Simulation summary

DFT-r2SCAN run on CdCu2S2 (I4/mmm) (remark: doubtful) finished: crystallographic density Dx = 6.076 g/cm3
DFT-r2SCAN run on Nb4CoCu (P4/mcc) finished: enthalpy of formation = -0.01 eV/atom
DD-r2SCANH with spin-orbit coupling run on anti-Ruddlesden–Popper Ca₄Bi₂O finished: calculated band gap = 1.15 eV
DFT-PBEsol run on tetragonal Rh₃Ag (P4/mmm, tetragonal) finished: bulk modulus B0 = 225 GPa
PET-OMat-S (machine-learned potential) run on cubic CoCuIn₂ (Fm3̄m, cubic) (remark: without LO-TO splitting) finished: highest-frequency Γ mode without LO–TO splitting = 160 1/cm
r2SCAN+rVV10 run on tetragonal YThH₄(112) surface (P4/mmm, tetragonal) finished: work function φ = 2.37 eV
r2SCAN+rVV10 run on orthorhombic Li₂PdPt (Pnma, orthorhombic) finished: highest Drude plasma frequency along any direction = 8.13 eV, difference between the maximum and minimum plasma frequencies = 5.05 eV
DFT-PBE run on hexagonal ZrPH (P6₃/mmc, hexagonal) finished: crystallographic density Dx = 5.25 g/cm3, energy relative to competing phases = 19 meV atom⁻¹, cohesive energy per atom = 4.92 eV/atom, total DOS at the Fermi energy = 0.02 per eV per atom
DFT-r2SCAN run on trigonal RbFeIO₆ (P312, trigonal) finished: mean atomic volume = 15.5 Å^3/atom
DFT-HSE06 run on CsSrCl3 (Cmcm) finished: calculated band gap = 6.80 eV
PET-OMAD-S (machine-learned potential) run on 2H-aluminum nitride, P = 20 GPa finished: mean atomic volume = 9.6 Å^3/atom; vs experiment: AlN (P63mc) at ambient pressure: volume = 10.43 Å³/atom (diffraction)
DFT-r2SCAN run on monoclinic Nb₄C₂N (P2/c, monoclinic) finished: crystallographic density Dx = 7.82 g/cm3, energy relative to competing phases = 45 meV atom⁻¹, cohesive energy per atom = 7.35 eV/atom, total DOS at the Fermi energy = 0.41 per eV per atom
GW (G0W0 from PBEsol) run on rhombohedral ScInN₂ (R3̄m, rhombohedral) finished: calculated lowest direct bandgap = 3.422 eV
DFT-r2SCAN run on hexagonal Sc₉Be₄Si₈Te₃ (P6̄2m, hexagonal) finished: shear elastic modulus = 67.2 GPa, Young's modulus of elasticity = 164 GPa
vdW-DF-cx run on rhombohedral Tl₂Sn₂Po₃ (R3̄m, rhombohedral) finished: enthalpy of formation = -0.14 eV/atom
DFT-PBE run on hexagonal tin monoxide (P6₃/m, hexagonal) finished: crystallographic density Dx = 5.17 g/cm3, energy relative to competing phases = 120 meV atom⁻¹, cohesive energy per atom = 4.29 eV/atom; vs experiment: SnO (P4/nmm): density = 6.3 g/cm³, cohesive energy = 837.1 kJ/mol (atomisation enthalpy at 298 K)